ZrSi2-type HfSi2, (010) in-plane biaxial strain of +0.5% by PET-OMat-S (machine-learned potential) (remark: without LO-TO splitting) => highest Γ-point phonon frequency 414 1/cm
Bi12SiO20 (I23) by r2SCAN (remark: without LO-TO splitting) => highest Γ-point phonon frequency 863 1/cm [expt.: highest zone-centre phonon 822 cm⁻¹ (90 K, infrared reflectivity)]
W2C3 (P63/mmc, no. 194) by rVV10 (remark: without LO-TO splitting) => highest Γ-point phonon frequency 699 1/cm
TeO2 (Aea2, no. 41) by PBEsol+D3(BJ) (remark: doubtful: it relaxed to a cell whose proportions differ from the given one's by over 8%; without LO-TO splitting) => highest Γ-point phonon frequency 555 1/cm [expt.: TeO2 (P41212): highest zone-centre phonon 786 cm⁻¹ (at 85 K, by Raman scattering, on a single crystal)]
SrNi2F6 (P-31m, no. 162) by r2SCAN+U (remark: without LO-TO splitting) => highest Γ-point phonon frequency 465 1/cm
CoNi5 (P-62m) by MEAM (force field) (remark: without LO-TO splitting) => highest Γ-point phonon frequency 306 1/cm
double perovskite La2MgSnO6 by r2SCAN (remark: without LO-TO splitting) => highest Γ-point phonon frequency 655 1/cm [expt.: highest zone-centre phonon 668.6 cm⁻¹ (powder, Raman)]
CdHg2Zn2Se5 (I-4m2), +2% biaxial strain in the (001) plane, other dimensions held by Stillinger-Weber (force field) (remark: without LO-TO splitting) => highest Γ-point phonon frequency 308 1/cm
ordered Ge0.5Si0.5 (P-6m2, no. 187) by r2SCAN (remark: without LO-TO splitting) => highest Γ-point phonon frequency 470 1/cm [expt.: Ge0.5Si0.5 (diamond-type random alloy, Fd-3m): highest zone-centre phonon 490 cm⁻¹ (film, 300 K, Raman scattering)]
epsilon-Lu2S3 by r2SCAN (remark: without LO-TO splitting) => highest Γ-point phonon frequency 341 1/cm [expt.: Lu2S3 (R-3c): highest zone-centre phonon 312 cm⁻¹ (doped, highest Raman peak)]
Ge2ZrSnO6 (Pm, no. 6) by SevenNet-l3i5 (machine-learned potential) (remark: without LO-TO splitting) => highest Γ-point phonon frequency 702 1/cm
Cu2IrO5 (C2/c, no. 15) by r2SCAN (remark: without LO-TO splitting) => highest Γ-point phonon frequency 695 1/cm